The atomic electron affinity is 0.33 eV for tantalum, 0.66 eV for cobalt, 1.05 eV for ruthenium and 0.49 eV for rubidium.